Calculated properties

C2CdN4Zn in R-3m ((2,2) superlattice) was studied in DFT-PBEsol, where its volume equals 11.8 Å³ per atom. Within r²SCAN+rVV10, Br6OsTl2 in I4/mmm is found to have a volume of 29.3 Å³ per atom. Ga4In9Y11 in Cmmm was studied in DFT-r2SCAN, where its volume equals 25.1 Å³ per atom. Within SevenNet-0 (machine-learned potential), CsRb2BiF6 in R3 is found to have a volume of 23.8 Å³ per atom. Within DFT-r2SCAN, BrCLa2N3 in Cmmm is found to have a volume of 18.8 Å³ per atom. Within r²SCAN+rVV10, CsIn2SbTe2 in P-4m2 is found to have a volume of 38.2 Å³ per atom. AgAsSe2 in R-3m was studied in PBE0, where its volume equals 21.5 Å³ per atom. In the lab, it shows a volume of 22.54 Å³/atom (diffraction). C9H10O4 in P-1 was studied in r²SCAN+rVV10, where its volume equals 8.5 Å³ per atom. Experiment gives it a volume of 8.94 Å³/atom (100 K, diffraction). Within MACE-MPA-0 (machine-learned potential), ordered Zr0.25Ti0.75N in Pmmm is found to have a volume of 10.3 Å³ per atom. Within DFT-PBEsol, ordered Mg0.5Zn0.5O in Pmmn (+0.75% equibiaxial strain in (100)) is found to have a volume of 9.6 Å³ per atom. Ca2Ge3Pd4Zn in P-4m2 was studied in DFT-r2SCAN, where its volume equals 18.7 Å³ per atom. FeO8P2Te in P-1 was studied in r²SCAN+U, where its volume equals 14.1 Å³ per atom. Within r²SCAN+D3(BJ), Hf3SSeTe4 in P3m1 (external pressure of 6 GPa) is found to have a volume of 24.7 Å³ per atom. Cr3Fe3N2 in P321 ((1,1) superlattice) was studied in DFT-PBEsol, where its volume equals 9.7 Å³ per atom. MgMn6GaGe5 in Cm was studied in DFT-r2SCAN, where its volume equals 15.1 Å³ per atom. CaO4Sc2 in Fd-3m was studied in DFT-r2SCAN, where its volume equals 13.3 Å³ per atom. As measured, CaO4Sc2 (Pnma) has a volume of 11.80 Å³/atom (diffraction). Within DFT-r2SCAN, Ac2CeN4Pa in P2/m is found to have a volume of 17.9 Å³ per atom. Within DFT-HSE06, Cu2GeZn2 in P-3m1 is found to have a volume of 14.9 Å³ per atom. Cs2ThBrCl4I in I4mm was studied in DFT-PBEsol, where its volume equals 37.5 Å³ per atom. Within r²SCAN+rVV10, Bi2CaZn in P4/nmm is found to have a volume of 27.1 Å³ per atom. Fe2Pd6V in Fmmm was studied in DFT-r2SCAN, where its volume equals 14.3 Å³ per atom. Within DFT-PBEsol, Re2CoGa in F-43m is found to have a volume of 13.5 Å³ per atom. Within DFT-r2SCAN, Ir4PtTi5 in P4/mmm is found to have a volume of 15.0 Å³ per atom. NiTa3W2 in P4/mmm was studied in PET-OMat-S (machine-learned potential), where its volume equals 16.3 Å³ per atom. Within DFT-r2SCAN, RhZnZr2 in P4/mmm is found to have a volume of 18.0 Å³ per atom. Au4Bi7O18Y in P1 was studied in DFT-r2SCAN, where its volume equals 15.2 Å³ per atom. Within r²SCANh, CaH6RuSr in F-43m is found to have a volume of 11.2 Å³ per atom. chalcanthite (CuSO4·5H2O) was studied in DFT-r2SCAN, where its volume equals 8.5 Å³ per atom. Measurements on it find a volume of 8.54 Å³/atom (100 K, diffraction). Within SCAN, sperrylite (As2Pt) is found to have a volume of 17.7 Å³ per atom. Measurements on As2Pt (Pa-3) find a volume of 17.70 Å³/atom (diffraction). Within r²SCAN+rVV10, Rh6NiPt in Cmmm is found to have a volume of 13.5 Å³ per atom. As2Ni2O8Sr in R-3 was studied in r²SCAN+U, where its volume equals 12.1 Å³ per atom. AgCuO4S in I-4 was studied in DFT-r2SCAN, where its volume equals 13.3 Å³ per atom.